DFT results

compound; space group; system; theory; result; lab value
MnPtSi; Pnma; double counting: fixed, kelvin: 600; PBEsol+DMFT at 600 K with a fixed double counting, paramagnetic; "band gap of the paramagnetic state from DMFT 0.0 eV; largest long-lived local moment of the paramagnet along a single axis from dynamical mean-field theory 3.3 μB; largest equal-time local moment ⟨m_z²⟩^(1/2) from dynamical mean-field theory (DMFT) 3.51 μB"; -
Br₇MnWZn; C222₁; double counting: following, kelvin: 600; PBEsol+DMFT at 600 K, paramagnetic; "band gap of the paramagnetic state from DMFT 0.0 eV; largest long-lived local moment of the paramagnet along a single axis from dynamical mean-field theory 4.9 μB; largest equal-time local moment ⟨m_z²⟩^(1/2) from dynamical mean-field theory (DMFT) 4.88 μB"; -
CaFeGe; P4/nmm; double counting: fixed, kelvin: 600; PBEsol+DMFT at 600 K with a fixed double counting, paramagnetic; "band gap of the paramagnetic state from DMFT 0.0 eV; m*/m_band (DMFT) 3.1; DMFT electronic specific heat coefficient per formula unit 22.9 mJ/(mol K²); largest long-lived local moment of the paramagnet along a single axis from dynamical mean-field theory 1.6 μB; largest equal-time local moment ⟨m_z²⟩^(1/2) from dynamical mean-field theory (DMFT) 2.25 μB"; -
AlB₂Fe₂ MAB phase; -; -; PBEsol+DMFT at 600 K with a fixed double counting, paramagnetic; "band gap of the paramagnetic state from DMFT 0.0 eV; m*/m_band (DMFT) 2.3; DMFT electronic specific heat coefficient per formula unit 27.5 mJ/(mol K²); instantaneous local moment from dynamical mean-field theory 1.80 μB; long-lived local magnetic moment (DMFT) 0.8 μB"; band gap 0 eV (metallic, no gap)
CaCoH3; Pm-3m; double counting: following, kelvin: 600; PBEsol+DMFT at 600 K, paramagnetic; "band gap of the paramagnetic state from DMFT 0.0 eV; m*/m_band (DMFT) 3.5; DMFT electronic specific heat coefficient per formula unit 13.4 mJ/(mol K²); largest long-lived local moment of the paramagnet along a single axis from dynamical mean-field theory 0.9 μB; largest equal-time local moment ⟨m_z²⟩^(1/2) from dynamical mean-field theory (DMFT) 1.46 μB"; -
FeLiPd₂; Fm3̄m; double counting: fixed, kelvin: 600; PBEsol+DMFT at 600 K with a fixed double counting, paramagnetic; "band gap of the paramagnetic state from DMFT 0.0 eV; largest long-lived local moment of the paramagnet along a single axis from dynamical mean-field theory 3.0 μB; largest equal-time local moment ⟨m_z²⟩^(1/2) from dynamical mean-field theory (DMFT) 3.06 μB"; -
F₃RbV; Pm3̄m; double counting: following, kelvin: 600; PBEsol+DMFT at 600 K, paramagnetic; "band gap of the paramagnetic state from DMFT 4.9 eV; largest long-lived local moment of the paramagnet along a single axis from dynamical mean-field theory 3.0 μB; largest equal-time local moment ⟨m_z²⟩^(1/2) from dynamical mean-field theory (DMFT) 3.01 μB"; -
infinite-layer SrFeO2; P4/mmm; u: 7.2, double counting: following, kelvin: 600; PBEsol+DMFT at 600 K with U = 7.2 eV, paramagnetic; "band gap of the paramagnetic state from DMFT 1.1 eV; largest long-lived local moment of the paramagnet along a single axis from dynamical mean-field theory 3.8 μB; largest equal-time local moment ⟨m_z²⟩^(1/2) from dynamical mean-field theory (DMFT) 3.85 μB"; -
NiPTi; Pnma; -; PBEsol+DMFT at 600 K with a fixed double counting, paramagnetic; "band gap of the paramagnetic state from DMFT 0.0 eV; m*/m_band (DMFT) 1.2; DMFT electronic specific heat coefficient per formula unit 5.6 mJ/(mol K²); largest equal-time local moment ⟨m_z²⟩^(1/2) from dynamical mean-field theory (DMFT) 1.63 μB; largest long-lived local moment of the paramagnet along a single axis from dynamical mean-field theory 0.2 μB"; -
Ba₂MnO₆Tc; Fm3̄m; u: 6.8, double counting: following, kelvin: 600; PBEsol+DMFT at 600 K with U = 6.8 eV, paramagnetic; "band gap of the paramagnetic state from DMFT 0.0 eV; largest long-lived local moment of the paramagnet along a single axis from dynamical mean-field theory 4.8 μB; largest equal-time local moment ⟨m_z²⟩^(1/2) from dynamical mean-field theory (DMFT) 4.78 μB"; -
NiZr4S8; P3m1; double counting: fixed, kelvin: 300; PBEsol+DMFT at 300 K with a fixed double counting, paramagnetic; "band gap of the paramagnetic state from DMFT 0.0 eV; m*/m_band (DMFT) 2.9; DMFT electronic specific heat coefficient per formula unit 13.3 mJ/(mol K²); largest long-lived local moment of the paramagnet along a single axis from dynamical mean-field theory 0.5 μB; largest equal-time local moment ⟨m_z²⟩^(1/2) from dynamical mean-field theory (DMFT) 1.04 μB"; -
CrO₃Sr; P4/mmm; double counting: following, kelvin: 600; PBEsol+DMFT at 600 K, paramagnetic; "band gap of the paramagnetic state from DMFT 0.0 eV; m*/m_band (DMFT) 3.6; DMFT electronic specific heat coefficient per formula unit 29.8 mJ/(mol K²); largest long-lived local moment of the paramagnet along a single axis from dynamical mean-field theory 1.7 μB; largest equal-time local moment ⟨m_z²⟩^(1/2) from dynamical mean-field theory (DMFT) 2.30 μB"; -
Co₅La₂; R3̄m; double counting: fixed, kelvin: 600; PBEsol+DMFT at 600 K with a fixed double counting, paramagnetic; "band gap of the paramagnetic state from DMFT 0.0 eV; m*/m_band (DMFT) 2.2; DMFT electronic specific heat coefficient per formula unit 108.0 mJ/(mol K²); largest long-lived local moment of the paramagnet along a single axis from dynamical mean-field theory 0.9 μB; largest equal-time local moment ⟨m_z²⟩^(1/2) from dynamical mean-field theory (DMFT) 1.62 μB"; -
Be₇Mn₅; P3̄m1; double counting: fixed, kelvin: 600; PBEsol+DMFT at 600 K with a fixed double counting, paramagnetic; "band gap of the paramagnetic state from DMFT 0.0 eV; long-lived local magnetic moment (DMFT) 1.8 μB; instantaneous local moment from dynamical mean-field theory 2.62 μB"; -
NiS₆Ta₃; Cm; double counting: fixed, kelvin: 600; PBEsol+DMFT at 600 K with a fixed double counting, paramagnetic; "band gap of the paramagnetic state from DMFT 0.0 eV; m*/m_band (DMFT) 1.9; DMFT electronic specific heat coefficient per formula unit 38.0 mJ/(mol K²); largest long-lived local moment of the paramagnet along a single axis from dynamical mean-field theory 0.7 μB; largest equal-time local moment ⟨m_z²⟩^(1/2) from dynamical mean-field theory (DMFT) 1.10 μB"; NiS6Ta3 (P6322): band gap 0 eV (metallic, no gap)
As₃Ni₄Se₅; R3; -; PBEsol+DMFT at 600 K with a fixed double counting, paramagnetic; "band gap of the paramagnetic state from DMFT 0.0 eV; m*/m_band (DMFT) 1.3; DMFT electronic specific heat coefficient per formula unit 17.8 mJ/(mol K²); largest equal-time local moment ⟨m_z²⟩^(1/2) from dynamical mean-field theory (DMFT) 1.06 μB; largest long-lived local moment of the paramagnet along a single axis from dynamical mean-field theory 0.2 μB"; -